formula	symmetry	case	measured	functional	remark	result
calcium manganese oxide (CaMnO3)	R-3, no. 148	T = 300 K	-	r2SCAN+U	-	frequency below which heat is carried in 100 nm grains (50%) 103 cm-1; frequency below which heat is carried in 100 nm grains (90%) 272 cm-1
La2Pt4SnSb3	P-4m2	121Sb Mössbauer spectrum	-	r2SCAN meta-GGA	-	mean isomer shift against InSb 1.52 mm/s
TiHfMg2O6	R3, no. 146	-	-	HSE06+BSE	-	binding energy of the lowest direct exciton 1.238 eV; energy of the lowest bright exciton 4.453 eV; refractive index at 589 nm with excitons 2.119
W3Te2Se4	P-6m2, no. 187	N_Te, defect formation energy minimized over growth conditions	-	r2SCAN+rVV10 with HSE06 band edges	-	formation energy with Fermi level in mid gap 0.85 eV
NpNaKSe3	P2_1/m, no. 11	-	-	r2SCAN+rVV10	-	sizes of spin moments (with spin-orbit coupling, Np) 2.83 μB
AlGaO2	R-3m, no. 166	-	-	r2SCAN meta-GGA	-	vibrational free energy (50 K) 76 meV/atom; vibrational free energy (100 K) 74 meV/atom; vibrational free energy (200 K) 67 meV/atom; vibrational free energy (298 K) 54 meV/atom; vibrational free energy (600 K) -22 meV/atom; vibrational free energy (1000 K) -177 meV/atom
ilmenite-type nickel titanium trioxide	-	-	ordered moment = 2.25 μB (powder, for Ni, neutron diffraction)	HSE06 hybrid DFT	not the ground state	largest spin moment on one atom 1.733 μB
Pt8Ni2Mn	C2/m, no. 12	-	-	r2SCAN meta-GGA	-	calculated band gap 0.00 eV
CsBe2(BO3)F2	R32	-	-	r2SCAN meta-GGA	-	energy above hull 0.0 meV/atom; cohesive energy 5.79 eV/atom; density 3.36 g/cm³
CaSrP2	P-62m, no. 189	n-type conduction	-	r2SCAN+SOC	The undoped crystal's own electrons and holes change the coefficient by 10 μV/K or more up to 10¹⁹ per cm³ at 900 K, and the second set's often at heavier doping and lower temperature too. Those values hang on the gap, and on giving electrons and holes the same relaxation time. r2SCAN usually makes a gap too narrow. HSE06 gives these bands a gap of 1.11 eV	Seebeck coefficient at 300 K (doping 1e+18 per cm³) -491 μV/K; Seebeck coefficient at 300 K (doping 1e+19 per cm³) -302 μV/K; Seebeck coefficient at 300 K (doping 1e+20 per cm³) -176 μV/K; Seebeck coefficient at 300 K (doping 1e+21 per cm³) -65 μV/K
Mg4NiPd2	R-3m	-	-	r2SCAN meta-GGA	-	calculated band gap 0.00 eV
LaLiO2	P2_1/c, no. 14	holes	-	r2SCAN+SOC	-	Seebeck coefficient at 900 K (doping 1e+18 per cm³) 799 μV/K; Seebeck coefficient at 900 K (doping 1e+19 per cm³) 601 μV/K; Seebeck coefficient at 900 K (doping 1e+20 per cm³) 403 μV/K; Seebeck coefficient at 900 K (doping 1e+21 per cm³) 212 μV/K
In2MgCaI6	Pm, no. 6	-	-	r2SCAN+rVV10	-	volume 38.9 Å³ per atom
GaIr	C2/m, no. 12	-	-	r2SCAN meta-GGA	-	interband ε2 (3 eV) 13; interband ε2 (5 eV) 9.7
CuIrTi2	Cmcm, no. 63	-	-	r2SCAN meta-GGA	-	absorption of a small sphere in water (400 to 700 nm) 14 μm²/μm³; absorption of a small sphere in water (700 to 1350 nm) 4.2 μm²/μm³
chlorine at an interfacial interstitial position in the PtSi(110)/Si0.5Ge0.5(111) contact	-	1.25 × 10¹⁴ atoms per square centimeter	-	r2SCAN meta-GGA	a lone dopant may differ; an idealized interface; this method failed its lab check	segregation energy (from the interior of Si0.5Ge0.5) -2.64 eV; segregation energy (from the interior of PtSi) -4.86 eV; partition energy (inside PtSi less inside Si0.5Ge0.5) 2.23 eV
Pd7SnP2	I4/mmm	119Sn Mössbauer spectrum	-	r2SCAN meta-GGA	-	isomer shift against CaSnO3 or SnO2 (Sn) 1.59 mm/s; quadrupole splitting (Sn) -0.03 mm/s; field gradient Vzz (Sn) 0.41 ×10²¹ V/m²; field gradient's asymmetry (Sn) 0.00
MnVP	Pnma, no. 62	-	-	r2SCAN meta-GGA	-	electrons per atom (filled shells, V 3d) 4.1; band centre from the Fermi level (filled shells, V 3d) -2.35 eV; electrons per atom (filled shells, Mn 3d) 5.9; band centre from the Fermi level (filled shells, Mn 3d) -2.53 eV; electrons per atom (filled shells, P 3p) 3.8; band centre from the Fermi level (filled shells, P 3p) -5.48 eV
Zn3Ir2Sr2	C2/m, no. 12	-	-	r2SCAN meta-GGA	-	resistivity times mean free path along worst axis 32.7 ×10⁻¹⁶ Ω m²
Tl3Cu2Br2Cl5	I4/mmm	-	-	HSE06 hybrid DFT	-	calculated least direct gap 1.02 eV
LaSc2InN	P4/mmm	-	-	GGA-PBEsol	-	volume 20.5 Å³ per atom
rubidium iodate (RbIO3)	R3m, no. 160	-	optical gap = 4.0 eV (at an unstated temperature)	r2SCAN meta-GGA	-	r2SCAN gap without the coupling 3.23 eV
In4MgCaS8	R3m, no. 160	T = 600 K	-	r2SCAN meta-GGA	-	lattice thermal conductivity (a) 1.1 W/(m K); lattice thermal conductivity (b) 1.1 W/(m K); lattice thermal conductivity (c) 1.0 W/(m K)
VCoSb	F-43m	-	-	r2SCAN meta-GGA	-	density 7.84 g/cm³; energy above competing phases 53 meV/atom; cohesive energy 4.16 eV/atom; states at Fermi level 0.96 per eV per atom
lutetium nickel borocarbide (LuNi2B2C)	I4/mmm, no. 139	-	-	GGA-PBEsol	-	energy of formation -0.54 eV per atom
ZnRh5Mg6	Immm, no. 71	-	-	r2SCAN meta-GGA	-	field gradient Vzz (Zn) 2.85 ×10²¹ V/m²; field gradient's asymmetry (Zn) 0.68; quadrupole coupling size (Zn) 8.40 MHz; highest NQR line (Zn) 2.34 MHz
MoY3O7	C222_1, no. 20	-	-	r2SCAN+U shifted to the HSE06 gap	-	calculated onset above band gap 0.60 eV; onset of direct absorption at 10 per μm 3.57 eV; direct absorption at 589 nm 3.3 per μm; efficiency of an ideal solar cell 0.5 μm thick by direct absorption 11.1 %
Ba2AlSbS5	Pnma	-	-	r2SCAN meta-GGA	-	electronic permittivity by r2SCAN 5.22
Cu3Ir2	P-3m1, no. 164	(0001) surface, slab: large	-	RPBE	-	adsorption energy of O by RPBE 0.71 eV; adsorption energy of CO by RPBE -0.60 eV; adsorption energy of O less that of CO by RPBE 1.31 eV
monolayer MoTe2 on Zn(0001)	-	-	-	r2SCAN+rVV10 with HSE06 band edges	this method failed a lab check: a barrier's change between two contacts, against spectra	electron barrier 0.471 eV; hole barrier 0.905 eV
Co4MnGe6	I-42m, no. 121	(001) surface, 8.5 Å slab	-	PBEsol+DMFT	-	largest lasting moment of a d shell in the paramagnet 4.052 μB; largest instantaneous moment of a d shell 4.129 μB
Ti2Sc2O7	Fd-3m, no. 227	-	-	HSE06 hybrid DFT	-	calculated band gap 3.97 eV